Calculated properties

1. alumotantite (AlTaO4): r²SCAN c-axis electron effective mass 0.79 m0, effective mass of electrons along the crystallographic a axis 1.3 m0, electron effective mass along b 1.6 m0
2. BaIn2Ge2 in P-3m1, No. 164: GGA-PBEsol formation energy per atom -0.36 eV/atom
3. BaSrAg2Se2F2 in P4mm, No. 99: r²SCAN rms displacement of Ag along c at 298 K 0.143 Å, rms vibrational amplitude of silver in a direction perpendicular to c at 298 K 0.150 Å, rms displacement of Ba along c at 298 K 0.106 Å, rms vibrational amplitude of barium in a direction perpendicular to c at 298 K 0.091 Å, rms displacement of Sr along c at 298 K 0.107 Å, rms vibrational amplitude of strontium in a direction perpendicular to c at 298 K 0.099 Å
4. antiperovskite K3OI: r²SCAN+rVV10 conduction-band density-of-states effective mass 0.35 m0, effective density of states in the conduction band at 300 K 5.2e+18 cm^-3, energy separation to the next conduction band 0.71 eV, effective mass of holes 2.0 m0, m_h* (DOS) 5.4 m0, VB effective density of states at 300 K 3.1e+20 cm^-3
5. a-Ti0.86Ta0.14Ox: r²SCAN+rVV10 (remark: a learned potential made the glass; this method failed its lab check; its conductivities tend to be low) thermal conductivity (Allen-Feldman, 600 K) 1.31 W/m·K
6. ZrRh4Zn2Sn in P4/mmm, No. 123: r²SCAN Rh–Sn nearest-neighbor distance 2.68 Å, Rh–Zn nearest-neighbor distance 2.68 Å, Zr–Rh nearest-neighbor distance 2.72 Å
7. La5BiS4 in I4/mmm, No. 139: r²SCAN+rVV10 absorptive part of the interband relative permittivity at 3 eV 3.6, absorptive part of the interband relative permittivity at 5 eV 5.5
8. AlS in R3m, No. 160: strained cells' stresses (r²SCAN) AMSET input longitudinal modulus 46 GPa
9. MnTaWO6 in P42nm, at 300 K: r²SCAN+U percentage ratio of third-order to harmonic forces under classical thermal sampling 15, 4ph percentage of the scattering rate of heat-carrying modes 8, Wigner coherence term as a percentage of total κ_L 8
10. Li2AgPuCl6 in R3, No. 146: r²SCAN+U saturation magnetization 0.25 T
11. ZrNb2MoB4 in R-3m, No. 166, on the lattice of ZrNb2MoC4: r²SCAN density of states within about 0.2 eV of the Fermi energy 0.244 states/eV per atom
12. ErB2C2 in P4/mbm, No. 127: r²SCAN abs. cross section per particle volume (small sphere in water, 400–700 nm) 25 μm²/μm³, abs. cross section per particle volume (small sphere in water, 700–1350 nm) 15 μm²/μm³
13. Sc2Ti2O7 in C2/m: r²SCAN κ_ph,a (300 K, r2SCAN BTE) 7.76 W/m·K, r2SCAN lattice thermal conductivity κ_L in the b direction at 300 K from the phonon Boltzmann equation 6.42 W/m·K, κ_L,c(300 K) from DFT (r2SCAN) + phonon BTE 6.64 W/m·K, r2SCAN BTE mean free path Λ_50 at 50% thermal conductivity accumulation at 300 K 42.5 nm, r2SCAN-BTE orientationally averaged lattice thermal conductivity at 300 K in the isotopically pure limit 6.94 W/m·K, four-phonon scattering fraction for heat-carrying modes at 300 K from the Boltzmann transport equation with r2SCAN 13.2 %
14. Ba2Sr(PO4)2 in R-3m, No. 166: r²SCAN electron polaron coupling constant α 7.18, Fröhlich polaron coupling constant for holes 12.2, average longitudinal optical (LO) phonon energy 30 meV
15. OsS2I12 in C2/m, No. 12: rVV10 magnetic moment 0.13 Bohr magnetons per atom
16. CoGa2IO8 in Cmmm, No. 65: r²SCAN+SOC valence-band spin-splitting energy 0.00 meV, spin-splitting parameter α of the valence band 0.00 eV Å, conduction band spin-splitting energy 0.00 meV, spin-splitting strength α in the conduction band 0.00 eV Å
17. Ag2Mo3OSe6 in P-62m, No. 189: r²SCAN 4d-projected electron count per Ag site in the occupied bands 9.8, DOS-weighted average of E − E_F over occupied Ag 4d states -4.60 eV, 4d-projected electron count per Mo site in the occupied bands 5.0, DOS-weighted average of E − E_F over occupied Mo 4d states -3.48 eV, 2p-projected electron count per O site in the occupied bands 4.8, DOS-weighted average of E − E_F over occupied O 2p states -2.35 eV
18. Sr2ScNbO6 in C2/m, No. 12: HSE theoretical E_gap 4.50 eV
19. Li6UO6 in R-3m: r²SCAN volume 11.4 Å3/atom [experiment: volume = 11.35 Å³/atom (diffraction)]
20. CsTbMo2O8 in Pccm, (010) surface: band alignment in G0W0 (on r²SCAN's bands) (remark: 4f levels left out) ionisation energy of the most stable surface (G₀W₀) 6.34 eV, surface one-shot GW electron affinity at the most stable facet 0.45 eV
21. InGa5P6 in P31m, No. 157, on the lattice of InGa5As6: HSE theoretical E_g^dir 1.505 eV
22. AgP15 in P-1, No. 2, carbon-on-phosphorus substitution (C_P): r²SCAN+rVV10, against HSE06's band edges energy of the defect's acceptor level (E_VBM = 0) 0.64 eV, depth ΔE of the deepest defect level from the closer of E_c and E_v 0.64 eV, defect emission peak energy 0.85 eV, defect capture barrier E_b (classical) 1.12 eV
23. CaY2VO6 in P1, No. 1: r²SCAN+U saturation magnetization 0.090 T
24. Pt3Sb2S2 in I2_13, No. 199: r²SCAN formation energy per atom -0.38 eV/atom
25. RbCrAs2O7 in P-1, No. 2: r²SCAN+U volume 14.5 Å3/atom
26. Tl2O in R-3m, No. 166, holes: r²SCAN+SOC (remark: The undoped crystal's own electrons and holes change the coefficient by 10 μV/K or more up to 10¹⁸ per cm³ at 600 K and up to 10¹⁹ at 900 K, and the second set's often at heavier doping and lower temperature too. Those values, of which some even have their sign reversed, hang on the gap, and on giving electrons and holes the same relaxation time. r2SCAN usually makes a gap too narrow. HSE06 gives these bands a gap of 0.89 eV) thermoelectric power (TEP) at 900 K with doping of 1e+18 per cubic centimetre -99 μV K⁻¹, thermoelectric power (TEP) at 900 K with doping of 1e+19 per cubic centimetre 368 μV K⁻¹, thermoelectric power (TEP) at 900 K with doping of 1e+20 per cubic centimetre 375 μV K⁻¹, thermoelectric power (TEP) at 900 K with doping of 1e+21 per cubic centimetre 186 μV K⁻¹
27. Ta2Nb2Pd in Fmmm: r²SCAN absorptive part of the interband relative permittivity at 0.5 eV 109, absorptive part of the interband relative permittivity at 0.75 eV 77, absorptive part of the interband relative permittivity at 1 eV 50, absorptive part of the interband relative permittivity at 1.25 eV 35, absorptive part of the interband relative permittivity at 1.5 eV 28, absorptive part of the interband relative permittivity at 2 eV 22
28. Ba2TaVO6 in I4/mmm, No. 139: HSE high-frequency relative permittivity 4.75, RI 2.18, optical birefringence 0.048, normal-incidence reflectance below the band gap 0.138, optical polarizability 17.6 Å³ per formula unit
29. Sc2Se in P63/mmc: r²SCAN saturation magnetization 0.25 T, DOS spin polarization at E_F -57 %
30. CuCd2GaTe4 in I-42m, (101) surface, ending in half a plane of Cu over Te: r²SCAN+rVV10 mean tensile surface stress (τ_11 + τ_22)/2 0.0 N/m
31. Zn5Ga2Al12 in Immm, No. 71: r²SCAN 3d-projected local density of states at the Fermi level per eV per zinc atom 0.017, 4s-projected local density of states at the Fermi level per eV per gallium atom 0.11, 4p-projected local density of states at the Fermi level per eV per gallium atom 0.29, 3p-projected local density of states at the Fermi level per eV per aluminum atom 0.26
32. TlErS2(10-110) slab in R-3m, No. 166, outermost layer S, subsurface TlEr, from the bulk band edges: HSE (remark: 4f levels left out) E_vac − E_VBM 4.91 eV